First-principles data

Cu2In6O5Br5 [Pmmn] by DFT (r2SCAN) -> least plasma energy over polarisations 0.31 eV, ratio of the second-greatest to the greatest of the three principal plasma energies 0.98, share of sunlight that a flat surface absorbs 71 %, plasmonic quality −ε1/ε2 at 555 nm 0.00, reflectance at 555 nm 13 %
W2C [P-31m], dilute substitutional Zr impurity at the W site by DFT (r2SCAN) -> heat of solution at saturation 0.31 eV, change of volume 4.7 Å³ per solute atom
Cs2HfF6 [P-3m1], interstitial H atom by r²SCAN with HSE06 band edges -> transition level above valence band (+1/-1) 6.26 eV, transition level below conduction band (+1/-1) 3.31 eV
P2TeO6F2 [P-3] by r²SCAN+rVV10 -> energy above hull 24 meV/atom, cohesive energy 4.68 eV/atom, density 3.48 g/cm³, formation energy with spin-orbit coupling -2.089 eV/atom
ordered ZnGa0.5Al1.5 [P63/mmc] by DFT (r2SCAN) -> volume 16 Å³ per atom
Cu2SnSe2S [Cmc21], CB electrons by HSE06 + SOC -> Seebeck coefficient at 300 K (doping 1e+18 per cm³) -194 μV/K, Seebeck coefficient at 300 K (doping 1e+19 per cm³) -67 μV/K, Seebeck coefficient at 300 K (doping 1e+20 per cm³) -35 μV/K
TlSrUBr6 [P-31c] by r²SCAN+U -> net moment 0.3 μB per atom
Mg2Pt2Zn3 [C2/m] by DFT (r2SCAN) -> mean Bader basin volume (Mg) 5.5 Å³, mean Bader basin volume (Pt) 26.6 Å³, mean Bader basin volume (Zn) 13.7 Å³
Ag3F4 [R-3m] by hybrid DFT (HSE06) -> calculated gap of one spin 2.82 eV
Au6GaSn [R-3] by DFT (r2SCAN) -> calculated band gap with spin-orbit coupling 0.00 eV
MgHgSn2P4 [I-4] by r²SCAN+rVV10 -> volume 25 Å³ per atom
Pb6Se5Te [P-3m1] by DFT-PBEsol -> bulk modulus 52 GPa
K5AuP2 [P63/mmc], interstitial H atom by hybrid DFT (HSE06) -> transition level above valence band (+1/-1) 0.74 eV, transition level below conduction band (+1/-1) 0.49 eV
SrZnSnSe4 [Ama2] by r²SCAN+rVV10 -> energy above hull 12 meV/atom, cohesive energy 3.65 eV/atom, density 4.99 g/cm³, formation energy with spin-orbit coupling -1.095 eV/atom [observed: SrZnSnSe4 (orthorhombic): density 5.009 g/cm³ (X-ray density)]
MnPd4Ni [P-1] by hybrid DFT (HSE06) -> net moment 0.2 μB per atom
RhGa3 [Cmcm] by DFT (r2SCAN) -> plasma energy 4.4 eV, root mean square Fermi speed 0.62 ×10⁶ m/s, coupling weighted logarithmic mean phonon energy 12 meV, coupling weighted root mean square phonon energy 15 meV, lambda times mean square phonon energy 130 meV², phonon energy below which half of lambda lies 12 meV
Na(BF4)2 [C2/m] by r²SCAN+rVV10 shifted to the HSE06 gap -> refractive index at 589 nm (along b) 1.32, refractive index at 589 nm (at 5° from a) 1.38, refractive index at 589 nm (nearly perpendicular to the ab plane) 1.93
Nb2WCo5Ni4 [Pmm2] by SevenNet-l3i5 (machine-learned potential) -> volume 12 Å³ per atom
Y2CoSi [Amm2] by r²SCAN + SOC -> orbital moments (spins along c, Co) 0.090 μB, orbital moments (spins along a, Co) 0.076 μB
Ta3C2N(10-12) surface [P63/mmc] by DFT (r2SCAN) -> surface energy 2.6 J/m²
SrInP(100) surface [Pnma], 3.7 Å thick film by SCAN+rVV10 -> surface electron affinity 3.2 eV
MgB2S4O16 [C2/c] by DFT (r2SCAN) -> energy above hull 0.0 meV/atom, cohesive energy 4.87 eV/atom, density 2.63 g/cm³
Fe15Ir [Pm-3m] by DFT (r2SCAN) -> plasma frequency 5.17 eV, rms Fermi velocity 4.06 ×10⁵ m/s, resistivity times mean free path 9.40 ×10⁻¹⁶ Ω m², spin polarisation of current 30 %
PbZrO3 [P21/c], at 600 kelvin by DFT (r2SCAN) -> frequency below which heat is carried (50%) 40 cm-1, frequency below which heat is carried (90%) 254 cm-1
LaBiO2Te [I4mm] by r²SCAN + SOC (remark: The undoped crystal's own electrons and holes change the coefficient by 10 μV/K or more up to 10¹⁸ per cm³ at 600 K and up to 10¹⁹ at 900 K, and the second set's often at heavier doping and lower temperature too. Those values hang on the gap, and on giving electrons and holes the same relaxation time. r2SCAN usually makes a gap too narrow. HSE06 gives these bands a gap of 1.01 eV) -> undoped carriers of each sign (600 K) 5.1e+16 per cm³, undoped carriers of each sign (900 K) 1.5e+18 per cm³
Ru3Si [P4/mmm] by DFT (r2SCAN) -> shear modulus 183 GPa, Young's modulus 458 GPa
amorphous Si70Al24B6 oxynitride with 68% N by r²SCAN+rVV10 (remark: a learned potential made the glass) -> density 2.92 g/cm³
CaLu2O4 [Pnma], site: Lu by an estimate of Ce³⁺'s light (r²SCAN+U ΔSCF and a learned potential's force constants, scaled to measurement) -> estimated energy of Ce³⁺'s 5d-4f emission 2.13 eV
Ba2YPtO6 [Fm-3m] by DFT (r2SCAN) -> elastic constant (C11) 291 GPa, elastic constant (C12) 77.1 GPa, elastic constant (C44) 62.3 GPa
LaPt3Cu2 [P6/mmm] by MACE-MPA-0 (machine-learned potential) -> energy of formation -0.7 eV per atom
CoTa2S6 [P-1] by r²SCAN+rVV10 (remark: the magnetic order is undecided) -> largest atomic moment 1.00 μB, magnetisation 0.00 T, size of the spin polarisation at Fermi level 0.00 %, lead of parallel spins over the best other order -1 meV per magnetic atom
Zn2GeTe4 [I-42m] by strained cells' stresses (r²SCAN+rVV10) -> longitudinal modulus, as AMSET was given it 61 GPa